Cs7Cd3Br13 [I4/mcm]; HSE; high-frequency dielectric constant: 2.93; refractive index (RI): 1.71; birefringence Δn: 0.027; below-bandgap Fresnel reflectance: 0.069; α_e: 82.4 Å³ per formula unit
β-YDS; HSE; calculated E_g (direct): 6.60 eV
Sr(NH2)2 [I41/amd]; r²SCAN (remark: has imaginary modes; without LO-TO splitting); maximum zone-center phonon frequency (no LO-TO splitting): 3466 cm⁻¹ [measured: highest zone-centre phonon = 3269 cm⁻¹ (IR spectroscopy)]
Sb3O4F [P21/c], at 300 K; r²SCAN; median mean free path of heat-carrying phonons: 20 nm; κ-weighted median phonon speed: 1.5 km s⁻¹; median phonon lifetime (heat-carrying modes): 12 ps
Bi2CdHfO6 [R3, no. 146]; r²SCAN; mean Bi Bader volume: 19.1 Å3; mean Cd Bader volume: 14.8 Å3; mean Hf Bader volume: 10.4 Å3; mean O Bader volume: 14.0 Å3
Al2Se3 (aluminium selenide) [Cc, no. 9], missing Se atom, site 4a at 0.36 0.41 0.12, in the growth that favours it most; r²SCAN with HSE06 band edges (remark: further charges may be stable); charge-state +2 formation energy (E_F at the VB maximum): -0.18 eV; charge-state +1 formation energy (E_F at the VB maximum): 1.28 eV; charge-state 0 formation energy (E_F at the VB maximum): 1.47 eV
Co2Ga2Ge [P-3m1], Sn substituting for Ga, 1 in 12; r²SCAN; substitution energy E_sub: 0.63 eV
TiAl3(101)/P2O5(100) stack; r²SCAN+rVV10 (remark: this method failed a lab check: work of separation); interfacial work of separation: 0.25 J m-2